We ran r2SCAN on ScZrMnSi2 [C2/m] and found that its magnetization M is 0.00 μB/atom. We ran EAM (force field) on NiCu₂Al [P4/mmm] and found that its lowest ω_opt(Γ) (< 0 if imaginary) is 132.1 cm-1. When KTlO [C2/m] (uniaxial ε_[100] = +1.6%, ε⊥ = 0) is calculated with vdW-DF, the directionally averaged hole effective mass (harmonic mean) is 2.049 m₀, the energy relative to the unstrained structure is 0.583 meV atom⁻¹ and the uniaxial stress σ (positive in tension) is 0.418 GPa. When F_O in W₂O₃(PO₄)₂ [Pnma] (Wyckoff 4c, x = 0.49, y = 0.25, z = 0.11) is calculated with DD-RSH-CAM (remark: further charges may be stable), the trap level Et − Ev (+/0) is 4.09 eV and the trap depth Ec − Et (+/0) is 1.65 eV. We ran r2SCAN on Li on ZnSe(110) and found that its areal energy density of the interface is -4.62 J/m2. We ran PBEsol+SOC on monoclinic gadolinium niobate (010) (5.5 Å thick layer) and found that its CBM depth below vacuum is 4.49 eV. When Na₂BaPbCl₆ [R3] is calculated with r2SCAN+rVV10 shifted to the HSE06 gap, the no(589 nm) is 1.81 and the refractive index along the c axis at 589 nm is 1.78. When AgGa₃As₂Se₂ [P4̄m2] is calculated with LC-ωPBE, the theoretical bandgap is 5.71 eV. When Au₃AgZn₂ [P4/mmm] is calculated with HSE06 (remark: doubtful: it relaxed to a cell whose proportions differ from the given one's by over 8%), the DOS near EF (about ±0.2 eV) is 0.218 states/eV per atom, the c11 is 110.7 GPa, the c12 is 117.5 GPa, the c13 is 123.7 GPa, the c33 is 110.1 GPa and the c44 is 51.14 GPa. Measurements on CaMn2O4 (Pbcm) find a volume of 10.89 Å³/atom (293 K, diffraction). We ran r2SCAN+U on CaMn₂O₄ [Pnma] and found that its cell volume per atom is 10.7 A^3/atom. When V₄AuAlB₂ [P6̄m2] (lattice fixed to that of V₄AuAlC₂) is calculated with r2SCAN, the c33 is 362.3 GPa, the c44 is 117.3 GPa, the VRH Poisson's ratio is 0.277, the polycrystalline longitudinal sound velocity is 6.814 km/s, the vt (polycrystal) is 3.786 km/s and the elastic Debye temperature θD is 546.6 K. We ran HSE06 on PdSBrCl [P1̄] and found that its theoretical lowest direct bandgap is 2.49 eV and its theoretical band gap including spin-orbit coupling is 2.33 eV. When K4ThPu3S8 [R-3m] is calculated with r2SCAN+rVV10, the bulk resistivity times mean free path along the axis where the product is largest is 649 ×10⁻¹⁶ Ω m² and the spin polarization of the current is 100 %. We ran r2SCAN on Y3IrAg [Fmmm] and found that its elastic stiffness C44 is 21.3 GPa, its elastic stiffness C55 is 7.6 GPa and its elastic stiffness C66 is 5.5 GPa. We ran PBEsol on CsYIn₂I₄Br₂ [P1] (uniaxial [001] strain of +1%) and found that its lattice constant a is 8.279 Å, its unit-cell edge length b is 8.286 Å, its c-axis lattice parameter is 8.740 Å, its crystal density is 4.176 g cm⁻³, its ⟨dNN⟩ is 3.038 Å and its shortest In–neighbor distance in the first coordination shell is 3.230 Å. We ran r2SCAN on PuPdSn [P6₃/mmc] and found that its theoretical band gap including spin-orbit coupling is 0.00 eV.